Computed values

Q: What does r2SCAN+D3(BJ)+SOC give for In-site Ga (Ga_In) in LaPd9In2 (P4/mmm) (1/4 substitution)?
A: The electronic DOS in a window of about ±0.4 eV centered on the Fermi energy is 0.584 states/eV per atom.

Task: estimate the r2SCAN meta-GGA result for alpha′-Eu2SiO4.
Answer: opposite-spin valence band edge below the VBM 4.76 eV and opposite-spin conduction band edge above the CBM 0.62 eV

Q: What does r2SCAN meta-GGA give for Sc2N (R-3m)?
A: The magnetic moment per atom is 0.00 μ_B/atom.

Q: What does r2SCAN+rVV10 give for P-3m1 Ta2C(0001) on Cmc21 Si2N2O(110) (remark: this method failed a lab check: work of separation)?
A: The W_sep is 2.79 J/m2.

Task: estimate the r2SCAN meta-GGA result for the Zn-vacancy pair (Zn_Ga–V_Ga) in wurtzite GaN (P6_3mc) (remark: Zn_Ga–v_Ga(+1) can rearrange into a lower defect; the host may rearrange around Zn_Ga–v_Ga(+1); Zn_Ga–v_Ga can rearrange into a lower defect).
Answer: association energy (Zn_Ga⁰ + V_Ga⁺¹ → (Zn_Ga–V_Ga)⁺¹, energy cost of separating the pair) 0.85 eV

Task: estimate the r2SCAN+rVV10 result for Ba2IrZn (R3m).
Answer: energy above hull (E_hull) 0.0 meV atom⁻¹, cohesion energy 3.71 eV per atom, density 6.13 g/cm³ and formation energy with SOC -0.264 eV per atom

Task: estimate the r2SCAN+rVV10 result for CrAsS4 (C2/m).
Answer: m_e* at 2° from c 0.91 m₀, m_e* along b 1.1 m₀ and electron mass in a direction 2° away from the perpendicular to the b–c plane 2.1 m₀

Q: What does r2SCAN meta-GGA give for EuPtCd (Pnma)?
A: The elastic modulus c44 is 38.8 GPa, the elastic modulus c55 is 25.1 GPa and the elastic modulus c66 is 32.3 GPa.

Task: estimate the r2SCAN meta-GGA result for BaIn2Sn3 (C2/m).
Answer: real dielectric function ε_1(633 nm) -17 and ε″(633 nm) 29

Q: What does r2SCAN meta-GGA give for CaYHf2N4 (Imma)?
A: The bulk modulus B_0 is 206 GPa.

Task: estimate the r2SCAN meta-GGA result for Na3AgIn2 (Fd-3m).
Answer: V_zz at the Na nucleus 1.04 ×10²¹ V/m², η of the EFG at Na 0.58, Na quadrupolar coupling magnitude 2.60 MHz, highest NQR transition frequency for Na 1.37 MHz, V_zz at the Ag nucleus -7.53 ×10²¹ V/m² and η of the EFG at Ag 0.00

Q: What does r2SCAN meta-GGA give for NbNi5Pt6 (Cmmm)?
A: The V_zz at the Nb nucleus is -3.02 ×10²¹ V/m², the η of the EFG at Nb is 0.97, the Nb quadrupolar coupling magnitude is 23.4 MHz and the highest NQR transition frequency for Nb is 3.58 MHz.

Task: estimate the WC result for Mg2ScSn (P4/mmm) (+1.2% (001) biaxial strain).
Answer: frequency of the lowest Γ-point optical mode (negative values denote imaginary frequencies) 147.1 1/cm

Task: estimate the r2SCAN+rVV10 and r2SCAN result for C4H10Hg2O6P2 (P2_1/c).
Answer: conduction-band Fröhlich electron–phonon coupling constant 4.86, polaron binding energy for electrons 200 meV, electron polaron mass 9.3 m₀, Fröhlich electron-phonon coupling parameter for holes 8.89 and average longitudinal optical (LO) phonon energy 38 meV

Task: estimate the GGA-PBEsol result for LaAuTe2 (C2/m).
Answer: frequency of the lowest Γ-point optical mode (negative values denote imaginary frequencies) -33.55 1/cm

Task: estimate the r2SCAN meta-GGA result for Al5O8 (P6_3mc).
Answer: one-dimensional rms displacement of Al atoms at 0 K 0.044 Å and one-dimensional rms displacement of O atoms at 0 K 0.050 Å

Task: estimate the r2SCAN meta-GGA result for HfTaMn (I4mm).
Answer: average QTAIM charge of Hf 0.97 e, average QTAIM charge of Ta -0.05 e and average QTAIM charge of Mn -0.92 e

Q: What does r2SCAN meta-GGA give for a (11-20)-oriented GaSiCN surface (R3m)?
A: The surface ionization potential is 5.37 eV.

Task: estimate the PBE0 result for Al2O3 (C2/m).
Answer: calculated E_g^dir 7.282 eV
Experiment gives Al2O3 (α (sapphire), R-3c) a band gap of 8.8 eV.

Q: What does r2SCAN meta-GGA give for ScAgCd2 (Fm-3m) (+1.6% (111) biaxial strain)?
A: The frequency of the lowest Γ-point optical mode (negative values denote imaginary frequencies) is 92.19 1/cm.

Q: What does WC give for AlPTe2Se2 (P1) (remark: doubtful: it relaxed to a cell whose proportions differ from the given one's by over 8%)?
A: The conduction-band effective mass is 0.59 m₀.

Q: What does r2SCAN+D4 give for Bi2S3 (R-3m)?
A: The volume is 26.4 A^3/atom.
Experiment gives Bi2S3 (Pnma) a volume of 25.11 Å³/atom (diffraction).

Q: What does HSE06 + spin-orbit coupling give for holes in rhombohedral YOF (R-3m)?
A: The absolute Seebeck coefficient S(T = 300 K) at doping level N = 1e+18 cm⁻³ is 723 μV K⁻¹, the absolute Seebeck coefficient S(T = 300 K) at doping level N = 1e+19 cm⁻³ is 524 μV K⁻¹, the absolute Seebeck coefficient S(T = 300 K) at doping level N = 1e+20 cm⁻³ is 326 μV K⁻¹ and the absolute Seebeck coefficient S(T = 300 K) at doping level N = 1e+21 cm⁻³ is 131 μV K⁻¹.

Q: What does r2SCAN+rVV10 give for CuHg2GaSe4 (I-42m)?
A: The V_zz at the Cu nucleus is 1.80 ×10²¹ V/m², the η of the EFG at Cu is 0.00, the Cu quadrupolar coupling magnitude is 9.58 MHz, the highest NQR transition frequency for Cu is 4.79 MHz, the V_zz at the Ga nucleus is 1.47 ×10²¹ V/m² and the η of the EFG at Ga is 0.00.

Q: What does r2SCAN+U give for Ba2CrNbO6 (P6_3/mmc)?
A: The Nb quadrupolar coupling magnitude is 11.8 MHz and the highest NQR transition frequency for Nb is 1.96 MHz.

Task: estimate the r2SCAN with HSE06 band edges result for a Sb antisite on the La site (Sb_La) in Ba2LaSbO6 (R-3).
Answer: charge-state transition level (0/+2) referenced to the VBM 2.93 eV, charge-state transition level (0/+2) under the CBM 2.93 eV, charge-state transition level (−2/0) referenced to the VBM 4.36 eV, charge-state transition level (−2/0) under the CBM 1.49 eV, charge-state transition level (−4/−2) referenced to the VBM 4.42 eV and charge-state transition level (−4/−2) under the CBM 1.44 eV

Q: What does r2SCAN meta-GGA give for Sr2Ir3Zn2 (C2/m)?
A: The V_zz at the Sr nucleus is 7.68 ×10²¹ V/m², the η of the EFG at Sr is 0.47, the Sr quadrupolar coupling magnitude is 56.6 MHz, the highest NQR transition frequency for Sr is 9.26 MHz, the V_zz at the Zn nucleus is 5.59 ×10²¹ V/m² and the η of the EFG at Zn is 0.98.

Task: estimate the r2SCANh result for Mn6SiPo4 (I4/mmm).
Answer: electronic band gap (r2SCANh hybrid meta-GGA) 0.96 eV and ΔE_g (smallest vertical gap minus band gap, r²SCANh) 0.17 eV

Task: estimate the r2SCAN meta-GGA result for B2 CoGa (at 9 GPa).
Answer: length of lattice vector a 2.805 Å, density 9.676 g/cm³, mean distance to the closest neighbouring atom 2.430 Å, distance from cobalt to the closest atom in its first coordination shell 2.430 Å, longest Co–X distance (X = first-shell neighbor) 2.430 Å and relative volume variation -3.995 %
Experimentally, CoGa (CsCl type, Pm-3m) at ambient pressure has a = 2.88 Å.

Q: What does r2SCAN meta-GGA give for Sc5WRu6 (Cmmm)?
A: The electronic DOS at the Fermi energy is 0.42 per eV per atom.

Q: What does r2SCAN meta-GGA give for Na4GaBr5 (I4/m)?
A: The frequency of the lowest Γ-point optical mode (negative values denote imaginary frequencies) is 29.53 1/cm.

Q: What does r2SCAN meta-GGA give for YFe6Sn6 (Immm)?
A: The volume is 17.5 A^3/atom.
As measured, YFe6Sn6 (Cmcm) has a volume of 17.15 Å³/atom (diffraction).